DFT-r2SCAN run on TaZn5 intermetallic (Cmmm) (remark: metallic, and in good metals electrons carry most of the heat) finished: K/μ = 1.95, vl = 4.63 km s⁻¹, transverse acoustic velocity = 2.56 km s⁻¹, vm = 2.85 km s⁻¹, characteristic Debye temperature Θ = 347 K, κph,min = 0.91 W/m·K
r2SCAN+rVV10 run on C8H17N3O4 (P21) finished: ΔEf = -0.38 eV per atom
DFT-HSE06 run on Sr2Pt4Zn3Ga (C222), Mn substituting for Pt (site 1 of 3), 1 in 12 finished: average DOS within approximately ±0.4 eV of the Fermi level = 0.332 states/eV per atom, DOS spin polarization near EF = -2.99 %, net spin magnetisation per cell = 4.356 Bohr magnetons, max. atomic spin moment ms = 4.476 Bohr magnetons
DFT-r2SCAN run on Pd5Pt6Cu (Immm) finished: intensity reflection coefficient at 450 nm = 69 %, intensity reflection coefficient at 550 nm = 74 %, intensity reflection coefficient at 633 nm = 77 %, intensity reflection coefficient at 650 nm = 77 %
DFT-r2SCAN run on a-Ni79Co11B10 (at.%) (remark: a learned potential made the glass) finished: mass density = 8.737 g/cc, average coordination number = 12.057, mean bond length ⟨d⟩ = 2.426 Å, ΔEf = 0.056 eV per atom
r2SCAN+rVV10 run on CuNpCsPo3 (Cmcm) (remark: Two compounds that might be among its lowest competing phases, Np5Po3 (structure by analogy, space group P6_3/mcm, with 16 atoms in its primitive cell) and Np2Po3 (structure by analogy, space group I-42d, with 40 atoms in its primitive cell), went uncalculated, so the energy above the hull may be too low) finished: energy above hull (E_hull) = 48 meV atom⁻¹
r2SCAN+rVV10 run on zirconium triselenide (P21/m), small hole polaron (remark: no self-trapped carrier was found) finished: self-trapping energy = 0.00 eV
mBEEF run on Gadox (Gd2O2S) finished: max. atomic spin moment ms = 6.828 Bohr magnetons; vs experimental value: ordered moment 6.78 μB (powder, for Gd, 1.8 K, magnetisation plateau above 12 T)
DFT-r2SCAN run on BaCu2Se2 (Pnma) finished: u_rms(Se) along a at 298 K = 0.100 Å, square root of the b-axis mean-square displacement of Se at 298 K = 0.092 Å, u_rms of Se along c at 298 K = 0.089 Å
DFT-r2SCAN run on CoPt2Zn intermetallic (I4/mmm) finished: modulus of the Co atomic spin moment with SO coupling = 2.11 Bohr magnetons, modulus of the Pt atomic spin moment with SO coupling = 0.18 Bohr magnetons, net spin magnetisation including spin-orbit coupling = 2.33 μB per formula unit
DFT-r2SCAN run on Ag3SeS (C2/m) finished: unscreened free-carrier plasma energy ħω_p = 2.62 eV, lowest bare plasma energy over all polarisations = 1.07 eV, lowest plasmon energy = 11.56 eV, solar absorptivity of the opaque material = 69 %, daylight transmission at 10 nm thickness = 79 %, width of the energy range where the principal components of Re ε differ in sign = 0.00 eV
DFT-r2SCAN run on magnesium germanium arsenide (I-42d) finished: closest Ge–As contact distance = 2.44 Å, closest Mg–As contact distance = 2.62 Å
r2SCAN+U run on CoAlF5 (cobalt aluminum fluoride) (C2/m) finished: Al quadrupolar coupling constant CQ (absolute value) = 2.10 MHz, highest ν_NQR(Al) = 0.628 MHz
r2SCAN+rVV10 with HSE06 band edges run on barium hexathiohypodiphosphate (P21/c), substitutional arsenic impurity at the sulfur site (AsS), 4e (0.31, 0.53, 0.25) finished: emission FWHM at 300 K for electron capture in charge state 0 = 0.39 eV
r2SCAN+rVV10 run on ditantalum silicide (Pnma) finished: magnetic moment per atom = 0.00 μ_B/atom
r2SCAN+rVV10 run on ZnCu2SiTe2S2 (C2) finished: largest principal value of the r2SCAN BTE lattice thermal conductivity tensor at 300 K = 6.37 W/m·K
HSE06 + SOC run on AlxGa1−xN (x = 0.5)/In0.0625Al0.375Ga0.5625N interface, (0001) orientation, at the in-plane lattice constant of GaN (remark: this method failed a lab check: barrier for holes) finished: valence band offset (first layer relative to the second layer) = -0.130 eV
r2SCAN and HSE06 run on half-Heusler PtGdSb finished: ion-clamped dielectric constant = 16.1, ε_ionic = 1.27, refractive index n = 4.01, optical anisotropy Δn = 0.000, normal-incidence reflectance below the band gap = 0.361, electronic polarisability = 14.5 Å³ per formula unit
DFT-r2SCAN run on Ta3Al3C (tantalum aluminum carbide) (Fd-3m) finished: bulk modulus B = 204 GPa
TASK run on Rb2Li2ZrS4 (rubidium lithium zirconium sulfide) (C222) finished: harmonic mean of the directional hole effective masses = 1.331 m_e
HSE06+D3(BJ) run on LaCu2Sb2S2O4 (I4/mmm), neutral Cu vacancy, 44-atom cell, from the pure elements (remark: doubtful: it includes the strain energy of another functional's geometry) finished: formation energy E_f = 1.78 eV
r2SCAN+U run on MgCr3O9 (magnesium chromium oxide) (Cc) finished: ΔEf = -1.87 eV per atom
DFT-r2SCAN run on ordered Mg2RhGa0.5Al0.5 (P-6m2) finished: zz component of the Ga electric-field-gradient tensor in its principal axis system = 13.7 ×10²¹ V/m², ηQ(Ga) = 0.00, Ga quadrupolar coupling constant CQ (absolute value) = 56.7 MHz, highest ν_NQR(Ga) = 28.3 MHz, zz component of the Al electric-field-gradient tensor in its principal axis system = 4.61 ×10²¹ V/m², ηQ(Al) = 0.00
r2SCAN+rVV10 run on Ba2PoO (P4/nmm) finished: mean atomic volume = 32.7 A^3/atom
DFT-HSE06 run on Mg6GeO8 (Fm-3m), substitutional lithium impurity at the magnesium site (LiMg) (remark: further charges may be stable) finished: (0/−1) acceptor level above the valence band = 0.86 eV, (0/−1) acceptor level below the conduction band = 5.33 eV
DFT-HSE06 run on FeV4S8 (iron vanadium sulfide) (P63/mmc) finished: computed direct band gap = 0.91 eV
DFT-r2SCAN run on Fr2KC2O6 (C2/m) finished: imaginary part of the interband dielectric function at 0.5 eV = 0.00, imaginary part of the interband dielectric function at 0.75 eV = 0.00, imaginary part of the interband dielectric function at 1 eV = 0.00, imaginary part of the interband dielectric function at 1.25 eV = 0.07, imaginary part of the interband dielectric function at 1.5 eV = 3.1, imaginary part of the interband dielectric function at 2 eV = 0.78
DFT-r2SCAN run on (010) lead aluminate surface (Ama2), half a layer of O termination above Pb finished: occupied surface-state energy relative to the VBM = 0.77 eV, half the trace of the surface stress tensor (tensile positive) = -0.3 N/m
DFT (LDA) run on GeH3BCl5NSi (P21/m) finished: computed bandgap = 4.45 eV
DFT-r2SCAN run on La2VN3 (lanthanum vanadium nitride) (C2/c) finished: zz component of the V electric-field-gradient tensor in its principal axis system = -4.17 ×10²¹ V/m², ηQ(V) = 0.58, V quadrupolar coupling constant CQ (absolute value) = 5.24 MHz, highest ν_NQR(V) = 1.08 MHz
DFT-r2SCAN run on VFe2C (Pna21) (remark: doubtful) finished: magnetic moment per atom = 0.86 μ_B/atom
DFT-r2SCAN run on 3C-SiC (F-43m) finished: longitudinal e_max = 0.11 C m⁻², maximum longitudinal piezoelectric coefficient d33* = 0.2 pC/N, highest shear-mode piezoelectric charge coefficient = 0.4 pC/N, absolute value of the hydrostatic piezoelectric modulus dh = 0.0 pC/N, largest longitudinal open-circuit electric field per unit uniaxial stress = 2.4 mV m/N, maximum thickness-mode electromechanical coupling coefficient k_t² = 0.0 %